Computed values

CsCl-type HoHg / r2SCAN / Ho 5d projected DOS at the Fermi level (states/eV per Ho atom): 0.97 / Hg 5d projected DOS at the Fermi level (states/eV per Hg atom): 0.034
ceria (CeO2) in Fm-3m / HSEsol / calculated smallest direct band-gap energy Eg,dir: 3.85 eV; vs expt.: smallest direct gap 3.37 eV (fluorite, powder, diffuse reflectance)
hexagonal CsY2TlSe4 in P-6m2, +0.5% [0001] uniaxial strain / MS-B86bl / atomic volume: 31.8 Å³ per atom
monoclinic C14H15BrN2O in P21 / r2SCAN+rVV10 / closest H–O contact distance: 1.00 Å / closest C–H contact distance: 1.08 Å / closest C–N contact distance: 1.15 Å / minimum C–C interatomic distance: 1.33 Å / closest C–Br contact distance: 1.90 Å
trigonal Pb2Sb2Te4S in P-3m1, temperature: 600, bands: hse06, carriers: electrons, doping: 19 / phonons at Γ and the response to a field (r2SCAN+rVV10) / total (electronic + ionic) dielectric constant passed to AMSET: 166.6 / effective energy of the polar optical phonons: 19 meV
monoclinic C8H7ClO2 in P21/c / r2SCAN+rVV10 shifted to the HSE06 gap / absorption threshold for vertical transitions at α = 1 μm⁻¹: 5.33 eV / calculated absorption threshold measured from the band-gap energy: 0.05 eV / absorption threshold for vertical transitions at α = 10 μm⁻¹: 5.41 eV / linear absorption coefficient (direct transitions, 589 nm): 0.00 per μm / maximum theoretical PV efficiency for a 0.5-micrometer-thick absorber (direct absorption only): 0.0 %
trigonal RbNiScCl6 in P312 / r2SCAN+U+rVV10 / conduction-band density-of-states effective mass: 11 mₑ / conduction-band effective DOS at 300 K: 9.1e+20 cm⁻³ / energy separation to the next conduction band of the same spin: 0.00 eV / energy of the opposite-spin conduction band minimum above the CBM: 0.61 eV / hole effective mass mh*: 6.7 mₑ / effective hole mass for density of states calculations: 6.9 mₑ
BaSi2B2O8 in Pnma, at 300 K / r2SCAN / force from third-order IFCs as % of that from second-order IFCs at classical thermal displacements: 12 / percentage of the inverse lifetime of heat-carrying phonons due to four-phonon collisions: 6 / percentage of lattice thermal conductivity from wave-like tunnelling: 11
B1 CsH, electrons / HSE06+SOC / thermoelectric power at 600 K and a carrier density of 1e+18 cm⁻³: -603 uV/K / thermoelectric power at 600 K and a carrier density of 1e+19 cm⁻³: -405 uV/K / thermoelectric power at 600 K and a carrier density of 1e+20 cm⁻³: -215 uV/K / thermoelectric power at 600 K and a carrier density of 1e+21 cm⁻³: -70 uV/K
rhombohedral YZnPO in R-3m, vacant O site / r2SCAN with HSE06 band edges (remark: further charges may be stable) / number of unpaired electrons (q = +2): 0.00 / number of unpaired electrons (q = +1): 1 / number of unpaired electrons (q = 0): 0.00
cubic Dy2O3, Co interstitial defect / r2SCAN with HSE06 band edges (remark: 4f levels left out) / E(+/0) - E_VBM: 4.20 eV / E_CBM - E(+/0): 1.28 eV / E(0/−) - E_VBM: 4.56 eV / E_CBM - E(0/−): 0.92 eV
monoclinic Pt3SeS5 in Cm, sheet, 1L / PET-OMat-S+D3(BJ) (machine-learned potential) / cleaving energy: 0.61 J/m²
orthorhombic BiSbS3 in Pnma / HSE06+D3 / calculated smallest direct band-gap energy Eg,dir: 1.62 eV / mass density: 6.09 g/cm^3 / energy relative to competing phases: 2 meV per atom
orthorhombic K2AgAuO4 in Amm2 / r2SCAN / calculated min. direct gap (incl. SOC): 1.35 eV
SrHfO3–LaLuO3 heterointerface, coherently strained to (001)-oriented LaLuO3 / a dielectric-dependent hybrid+SOC / VBO (SrHfO3 relative to LaLuO3): -0.735 eV / calculated Eg(SrHfO3): 6.259 eV / calculated Eg(LaLuO3): 6.562 eV
cubic ScAlF6 in Fm-3m / GW (G0W0 from r2SCAN) / calculated E_gap: 12.47 eV